With r2SCAN meta-GGA, we obtain for the Sc-Rh-Ir compound ScRh6Ir (space group P4/mmm) an E_form of -0.30 eV/atom.

With r2SCAN meta-GGA, we obtain for MgMnGe (space group P4/nmm) an E_form of -0.30 eV/atom.

With r2SCAN meta-GGA, we obtain for strontium magnesium oxide (SrMg2O3) (space group Immm) an E_form of -2.90 eV/atom.

Calculations on B19 MoIr with MS0 yield an E_form of -0.34 eV/atom.

Calculations on the Ba-Au-Al compound BaAuAl (space group P4/nmm) with r2SCAN meta-GGA yield an E_form of -0.62 eV/atom.

Calculations on SrCa3Ge2O8 (space group Pm) with MACE-MPA-0 (machine-learned potential) yield an E_form of -2.55 eV/atom.

Calculations on Rb3SbAt (space group C2/m) with r2SCAN+rVV10 yield an E_form of -0.91 eV/atom.

Calculations on the Fe-Co-Ga compound Fe4CoGa (space group P3m1) with r2SCAN meta-GGA yield an E_form of -0.11 eV/atom.

Calculations on the Ti-Ga compound Ti3Ga5 (space group Pmmm) with r2SCAN meta-GGA yield an E_form of -0.49 eV/atom.

With HSE06 hybrid DFT, we obtain for rhodium germanide (RhGe) (space group Pnma) an E_form of -0.75 eV/atom. Experimentally, RhGe (Pnma) has a formation enthalpy of -113.8 kJ/mol (direct synthesis calorimetry).

Calculations on CdPbSeTe (space group P3m1) with optB88-vdW (remark: doubtful: it includes the strain energy of another functional's geometry) yield an E_form of -0.29 eV/atom.

Calculations on Ti2Ni2GeSi (space group P4mm) with MACE-MPA-0 (machine-learned potential) yield an E_form of -0.70 eV/atom.